MACE-MPA-0 (machine-learned potential) gives Ba₂NiLi₃Si₂ (space group P3m1, trigonal) a V/N of 23.2 Å^3/atom.

HISS gives SrPtSn (space group P4/nmm, tetragonal) a V/N of 27.1 Å^3/atom. In the lab, SrPtSn (Pnma) shows a volume of 23.97 Å³/atom (diffraction).

r²SCAN predicts that Sc₄P₂Se (space group R-3m, rhombohedral) has a V/N of 20.8 Å^3/atom.

PET-OMAD-S (machine-learned potential) gives BaWAs₃ (space group C2/m, monoclinic) (at 1.5 gigapascals) a V/N of 27.1 Å^3/atom.

rVV10 gives VSnS2Se2 (space group P-3m1) a V/N of 22.5 Å^3/atom.

PBEsol gives HgIn4As4Se (space group R3m) a V/N of 28.3 Å^3/atom.

MS-PBEl predicts that Ni₂AgAu (space group P2/m, monoclinic) has a V/N of 14.2 Å^3/atom.

r²SCAN+rVV10 predicts that LaCuTe₂ (space group Pnma, orthorhombic) has a V/N of 31.3 Å^3/atom.

PET-OMat-S (machine-learned potential) predicts that Pd₃Ga₇ (space group Im-3m, cubic) has a V/N of 17.8 Å^3/atom.

r²SCAN50 predicts that Na2AgCuTe2 (space group P-6m2) has a V/N of 24.9 Å^3/atom.

r²SCAN predicts that Y2SiGe2 (space group C2/m) has a V/N of 21.0 Å^3/atom.

r²SCAN gives Mg₆PdAu₅ (space group Immm, orthorhombic) a V/N of 17.2 Å^3/atom.

PET-MAD-S 1.6 (machine-learned potential) gives W2S3O3 (space group C2/m) a V/N of 20.8 Å^3/atom.

PBEsol gives Hf4RuRh (space group P4/mmm) a V/N of 18.1 Å^3/atom.

LDA gives AlB2-type YB2 (space group P6/mmm) a V/N of 11.6 Å^3/atom. Experimentally, YB2 (P6/mmm) has a volume of 11.98 Å³/atom (diffraction).

PBEsol predicts that KSbS (space group P2₁/m, monoclinic) has a V/N of 34.4 Å^3/atom.

r²SCAN gives LiDyRhSb (space group F-43m, cubic) a V/N of 18.0 Å^3/atom.

PBEsol gives Hg₂Pb₂Te₃Se (space group Fmm2, orthorhombic) a V/N of 38.5 Å^3/atom.

PBEsol+SOC predicts that Mg₂C (space group Fm-3m, cubic) has a V/N of 13.3 Å^3/atom.

PET-MAD (a learned potential that was trained on r²SCAN), at its own relaxed structure and not DFT's predicts that Pd₂ZrGa (space group Fm-3m, cubic) has a V/N of 16.4 Å^3/atom.

vdW-DF3-opt2 predicts that MnWO4 (space group P2/c) has a V/N of 11.3 Å^3/atom. Experimentally, MnWO4 (P2/c) has a volume of 11.58 Å³/atom (diffraction).

r²SCAN gives Ca₂Pd₅Al₂Sn (space group P4/mbm, tetragonal) a V/N of 18.3 Å^3/atom.

HSE06 gives Ti₂In₂N (space group R-3m, rhombohedral) a V/N of 16.3 Å^3/atom.

LDA predicts that Ga₂SeS (space group P3m1, trigonal) has a V/N of 21.9 Å^3/atom.

r²SCAN+rVV10 gives RbSnClF2 (space group Cm) a V/N of 24.6 Å^3/atom.

PBEsol gives Cu₃AsS₂Se₂ (space group Fmm2, orthorhombic) (+2.4% (100) biaxial strain) a V/N of 19.9 Å^3/atom.

r²SCAN+rVV10 predicts that Sr₃PtBi₃ (space group C2/m, monoclinic) has a V/N of 31.8 Å^3/atom.

optB86b-vdW gives CrIr3 (space group Pm-3m) (+1% uniaxial strain along [111]) a V/N of 13.9 Å^3/atom.

r²SCAN predicts that Ag₂PdCr₂S₆ (space group C2/m, monoclinic) has a V/N of 20.4 Å^3/atom.

rVV10 predicts that InAsSb2Se2Te4 (space group Pm) has a V/N of 30.3 Å^3/atom.

r²SCAN+D3(BJ) predicts that NbMo₃Se₆Te₂ (space group P3m1, trigonal) (at 4 gigapascals) has a V/N of 20.5 Å^3/atom.

r²SCAN gives VNi₅ (space group Cmmm, orthorhombic) (uniaxially strained by -1.5% along [001]) a V/N of 10.7 Å^3/atom.